DFT results

When the Sn_Mg defect in Ag2MgSnS4 (P-42m) is calculated with DD-RSH-CAM (remark: further charges may be stable), the charge-state transition level (2+/1+) referenced to the VBM is 1.22 eV, the charge-state transition level (2+/1+) under the CBM is 0.93 eV, the charge-state transition level (1+/0) referenced to the VBM is 1.27 eV and the charge-state transition level (1+/0) under the CBM is 0.89 eV.
We ran r2SCAN+rVV10 on PdSO3 (P2_1/m) and found that its enthalpy of formation is -0.90 eV per atom.
We ran r2SCAN on a Rh3Al gate electrode on ZrO2 (remark: a learned potential made the glass) and found that its Φm,vac (separated metal slab) is 4.51 eV and its work of separation with slabs frozen at the interface geometry is 2.10 J/m2.
We ran PBEsol on β-Zn2V2O7 (-4.5% biaxial strain parallel to (001), zero out-of-plane strain) (remark: doubtful: it relaxed to a cell whose proportions differ from the given one's by over 8%) and found that its orientationally averaged effective hole mass (harmonic average) is 2.258 m₀, its elastic strain energy is 46.08 meV atom⁻¹ and its average in-plane stress (tensile positive) is -14.71 GPa.
When the 237Np Mössbauer spectrum of K4CdNp3O12 (Im-3m) is calculated with r2SCAN, the Np isomer shift relative to NpAl2 is -61 mm/s.
When Ni3TeO6 (R3) is calculated with LDA, the enthalpy of formation is -1.02 eV per atom. As measured, Ni3TeO6 (R3) has a formation enthalpy of -1265 kJ/mol (powder, 298 K, transpiration vapour pressure).
We ran r2SCAN on Tl2U3O8(TeO3)2 (P-1) and found that its energy above the hull (EAH) is 0.0 meV atom⁻¹, its atomization energy per atom is 5.44 eV per atom, its ρ_calc is 7.12 g/cm3 and its formation enthalpy with spin-orbit coupling is -2.342 eV per atom.
We ran r2SCAN on LuRh3C (Pm-3m) and found that its compression modulus is 224 GPa.